Crystal  Symmetry  Method  Remark  Net magnetic moment [μB/atom]  experiment
Cu2RuO5  C2/c  r2SCAN  -  0.00  -
monoclinic RuY2GeSi  C2/m, no. 12  r2SCAN  -  0.05  -
orthorhombic GaMnV6  Amm2, no. 38  r2SCAN  -  0.01  -
cubic CaNaCs2F6  Fm-3m, no. 225  r2SCAN  -  0.10  -
orthorhombic Pu2SrCs2O7  Aem2, no. 39  r2SCAN+U  -  0.00  -
tetragonal Mn2Ba3S7  I4/mmm, no. 139  r2SCAN  -  0.52  -
tetragonal GaPd6Sb  P4/mmm, no. 123  r2SCAN  -  0.00  -
orthorhombic CoFeTi4  Cmmm, no. 65  r2SCAN  -  0.21  -
double perovskite barium ferromolybdate  Fm-3m, no. 225  rSCAN  -  0.40  saturation moment per atom 0.372 μB (polycrystal, 10 K, SQUID magnetometry)
tetragonal Ru6MnTa  P4/mmm, no. 123  r2SCAN  doubtful  0.07  -
tetragonal NbVO4  I-4m2, no. 119  r2SCAN  -  0.33  -
monoclinic Nb2Sn2O7  Pc, no. 7  r2SCAN  -  0.00  -